{"compound": "Cu2SiSe3", "space_group": "P2_1/c", "system": "biaxial ε∥ = -0.75%, (001) plane", "method": "GGA-PBEsol", "reciprocal of the direction-averaged inverse hole effective mass [m_e]": 0.994, "strain energy Es [meV per atom]": 0.614, "average in-plane normal stress (+ tensile, − compressive) [GPa]": -0.633}
{"compound": "Cd2Sn2S3Se", "space_group": "R3m", "method": "r²SCAN", "remark": "without LO-TO splitting", "top zone-centre optical mode [cm-1]": 244}
{"compound": "BiGaIr2S6", "space_group": "P21/m", "system": "Bi on Ir's site, site 2e at 0.46 0.25 0.35", "method": "r2SCAN with HSE06 band edges", "remark": "further charges may be stable", "unpaired-spin count for q = +2": 0.00, "unpaired-spin count for q = +1": 1, "unpaired-spin count for q = 0": 0.00}
{"compound": "MgNi4P3", "space_group": "P4/mmm", "method": "r²SCAN", "remark": "metallic, and in good metals electrons carry most of the heat", "bulk-to-shear modulus ratio": 2.85, "longitudinal wave velocity [km s⁻¹]": 6.42, "transverse wave speed cT [km s⁻¹]": 3.14, "mean sound velocity vm [km s⁻¹]": 3.53, "Debye characteristic temperature [K]": 452, "minimum lattice thermal conductivity κ_min [W m⁻¹ K⁻¹]": 1.3}
{"compound": "Mg2CdTe3", "space_group": "Cc", "method": "r²SCAN", "fixed-lattice el-ph contribution to dE_g/dT at 300 K [meV/K]": -0.63, "electron-phonon zero-point renormalization of the band gap (fixed lattice) [meV]": -81, "explicit electron-phonon contribution to the Eg shift at 300 K (zero-point plus thermal) [meV]": -233}
{"compound": "Li4IrO5", "space_group": "P-1", "method": "PBEsol+U", "ε(0)": 21.4}
{"compound": "Ca4ScNb3N8", "space_group": "R-3m", "method": "r²SCAN", "remark": "metallic, and in good metals electrons carry most of the heat", "bulk-to-shear modulus ratio": 1.33, "longitudinal wave velocity [km s⁻¹]": 8.76, "transverse wave speed cT [km s⁻¹]": 5.37, "mean sound velocity vm [km s⁻¹]": 5.93, "Debye characteristic temperature [K]": 765, "minimum lattice thermal conductivity κ_min [W m⁻¹ K⁻¹]": 2.0}
{"compound": "Na3Sn2ClF6", "space_group": "R-3c", "method": "r²SCAN", "bulk-to-shear modulus ratio": 2.00, "longitudinal wave velocity [km s⁻¹]": 3.22, "transverse wave speed cT [km s⁻¹]": 1.76, "mean sound velocity vm [km s⁻¹]": 1.96, "Debye characteristic temperature [K]": 228, "minimum lattice thermal conductivity κ_min [W m⁻¹ K⁻¹]": 0.57}
{"compound": "K2AlF5·H2O", "space_group": "Cmcm", "method": "r²SCAN", "electron band mass [m_e]": 0.56}
{"compound": "LaMn2SiN", "space_group": "Cmcm", "system": "[100] axis strained uniaxially by +1.5%", "method": "HSE", "maximum local spin moment [Bohr magnetons]": 3.920}
{"compound": "Cu4PdSn", "space_group": "C2", "method": "TM", "remark": "doubtful: it includes the strain energy of another functional's geometry", "enthalpy of formation [eV/atom]": -0.14}
{"compound": "amorphous Zn39Ga31In16Sn14 oxide", "method": "r2SCAN+rVV10", "remark": "a learned potential made the glass", "mass density [g/cm^3]": 6.015, "Young's modulus of elasticity [GPa]": 111.462, "avg. CN of cations": 4.895, "mean bond length ⟨d⟩ [Å]": 2.011, "energy of formation [eV/atom]": -1.777}
{"compound": "CoPd5", "space_group": "Cmmm", "system": "at 5 GPa", "method": "GGA-PBEsol", "magnetization M [μ_B/atom]": 0.62}
{"compound": "Sr2Ca", "space_group": "Cmcm", "method": "r²SCAN", "magnetization M [μ_B/atom]": 0.00}
{"compound": "ZrTaAg", "space_group": "P4/nmm", "method": "r²SCAN", "Vzz at the Zr nucleus [×10²¹ V/m²]": 1.39, "electric field gradient asymmetry η at the zirconium nucleus": 0.00, "Zr quadrupolar coupling constant CQ (absolute value) [MHz]": 5.92, "position of the highest-frequency peak in the zirconium NQR spectrum [MHz]": 1.78, "Vzz at the Ta nucleus [×10²¹ V/m²]": 15.3, "electric field gradient asymmetry η at the tantalum nucleus": 0.00}
{"compound": "Cs3UNp2Se6", "space_group": "C2/m", "method": "r2SCAN+rVV10", "hull distance [meV per atom]": 0.0, "cohesive energy Ec [eV/atom]": 4.61, "ρ [g/cm^3]": 6.44, "formation energy per atom including spin-orbit coupling [eV/atom]": -1.702}
{"compound": "γ-CuI", "experiment": "density 5.68 g/cm³ (marshite, γ, sphalerite type), cohesive energy 2.66 eV per atom (heats of formation)", "method": "r2SCAN+rVV10", "ρ [g/cm^3]": 5.91, "cohesive energy Ec [eV/atom]": 2.96}
{"compound": "BaTa6O16", "space_group": "Amm2", "system": "conduction-band electrons", "method": "HSE06 + SOC", "600 K Seebeck coefficient when doped to 1e+18 carriers per cubic centimeter [uV/K]": -633, "600 K Seebeck coefficient when doped to 1e+19 carriers per cubic centimeter [uV/K]": -435, "600 K Seebeck coefficient when doped to 1e+20 carriers per cubic centimeter [uV/K]": -242, "600 K Seebeck coefficient when doped to 1e+21 carriers per cubic centimeter [uV/K]": -83}
{"compound": "InGa3As3P", "space_group": "Pmn2_1", "method": "r2SCAN+rVV10", "enthalpy of formation [eV/atom]": -0.41}
{"compound": "Gd2CuO4", "space_group": "I4/mmm", "method": "Meep, on r2SCAN+U with the gap of HSE06", "extinction ratio of the wire-grid polariser at a wavelength of 365 nm [dB]": 5.1, "wire-grid polarizer transmittance at 365 nm [%]": 87}
{"compound": "Fm-3m PbS(100) on Fm-3m MgO(100)", "method": "r2SCAN+rVV10 with HSE06 band edges", "valence band offset ΔEv (positive if lower in the substrate) [eV]": 1.74, "conduction band offset ΔEc (positive if lower in the substrate) [eV]": -4.51}
{"compound": "SrMg2Ag", "space_group": "Cmcm", "system": "(010)-oriented surface, outermost layer Sr, subsurface 2 Mg", "method": "r²SCAN", "specific surface energy [J m-2]": 0.59}
{"compound": "UICl2", "space_group": "Cmcm", "method": "r2SCAN+rVV10", "saturation magnetization [T]": 0.31}
{"compound": "cubic perovskite SrFeO3", "space_group": "Pm-3m", "system": "up-up-down spin configuration", "experiment": "SrFeO3 (Pm-3m): saturation moment per atom 0.7 μB (in a saturating field, 4 K, pulsed-field magnetization along [111])", "method": "HSE", "magnetization M [μ_B/atom]": 0.27}
{"compound": "CaV4O9", "space_group": "P4/n", "system": "T = 300 K", "method": "r2SCAN+U", "median velocity of phonons carrying heat along the best-conducting direction [km s⁻¹]": 2.7, "median lifetime of the phonons responsible for heat conduction along the easiest heat-flow direction [ps]": 11}
{"compound": "Y2MoO6", "space_group": "C2/c", "method": "r²SCAN", "highest polar LO phonon frequency [cm-1]": 880}
{"compound": "Pd2RhIn3", "space_group": "P-3m1", "method": "r²SCAN", "min. optical phonon freq. at Γ (imag. as negative) [cm-1]": 72.39}
{"compound": "Cd3BeSe4", "space_group": "R3m", "method": "PET-OMat-S (machine-learned potential)", "min. optical phonon freq. at Γ (imag. as negative) [cm-1]": 30.15}
{"compound": "Tl2HgSnSe4", "space_group": "I-42m", "experiment": "density 7.7871 g/cm³ (tetragonal, X-ray density)", "method": "r2SCAN+rVV10", "modulus of elasticity in shear [GPa]": 14.7, "Young's modulus of elasticity [GPa]": 38.1, "Poisson's ratio ν": 0.30, "ρ [g/cm^3]": 7.76, "incompressibility K [GPa]": 30.7, "universal elastic anisotropy index": 0.31}
{"compound": "Cu2Au3", "space_group": "I4/mmm", "method": "r²SCAN", "per-atom electron population of the occupied Cu(3d) states": 9.8, "normalized first moment of the occupied Cu 3d projected density of states about EF [eV]": -2.53, "per-atom electron population of the occupied Au(5d) states": 9.8, "normalized first moment of the occupied Au 5d projected density of states about EF [eV]": -4.68}
{"compound": "BaNi3Zn2", "space_group": "P6/mmm", "method": "rev-vdW-DF2", "enthalpy of formation [eV/atom]": -0.19}
{"compound": "GaAl3N4", "space_group": "P-43m", "system": "point defect Va_{N}", "method": "DD-RSH-CAM", "E(0/-1) - E_VBM [eV]": 4.99, "E_CBM - E(0/-1) [eV]": 0.50}